DFT results

Task: estimate the r2SCAN+rVV10 result for NH4Li2Be2F7 (Pnma, No. 62).
Answer: E_f -2.51 eV/atom

Q: What does DFT-PBEsol give for NbRuRhAl (P4mm)?
A: The E_f is -0.62 eV/atom.

Task: estimate the LAK result for Al3AsSb2 (P3m1, No. 156).
Answer: lowest zone-center optical phonon frequency (negative if imaginary) 53.41 cm⁻¹

Q: What does HSE06, on the structure from r2SCAN give for PbCdF6 (R-3, No. 148)?
A: The HSE06 electronic dielectric constant is 2.38.

Q: What does DFT-HSE06 give for HfGeTi2O8 (Pmm2, No. 25) ((001) biaxial strain, ε∥ = -3%, ε⊥ = 0)?
A: The calculated band gap is 4.30 eV.

Q: What does DFT-HSE06 give for CsCoTi2O6 (P-31m)?
A: The calculated band gap is 4.31 eV.

Task: estimate the RPBE result for NaCl-type potassium iodide (P = 3 GPa).
Answer: mean atomic volume 41.0 Å³/atom
In experiments on KI (Fm-3m) at ambient pressure, the volume is 44.09 Å³/atom (diffraction).

Task: estimate the DFT-PBEsol result for zirconium orthosilicate (I41/amd, No. 141) (P = 20 GPa).
Answer: lowest zone-center optical phonon frequency (negative if imaginary) -54.24 cm⁻¹

Q: What does PET-MAD-S 1.6 (machine-learned potential) give for trinickel silicide (Pm-3m, No. 221)?
A: The lowest zone-center optical phonon frequency (negative if imaginary) is 209.6 cm⁻¹.

Q: What does DFT-PBEsol give for wurtzite zinc(II) sulfide (P63mc, No. 186) (-1% [0001] uniaxial strain)?
A: The lowest zone-center optical phonon frequency (negative if imaginary) is 67.16 cm⁻¹.

Q: What does r2SCAN, for the best-conducting or the mean polarisation give for CaRhSi (Pnma, No. 62)?
A: The lowest plasmon energy (best-conducting or mean polarization) is 15.68 eV.

Task: estimate the DFT-r2SCAN result for U2TcC2 (I4/mmm, No. 139) (remark: the crystal is unstable).
Answer: −ΔE_rxn with H2O(s) 3.91 eV per molecule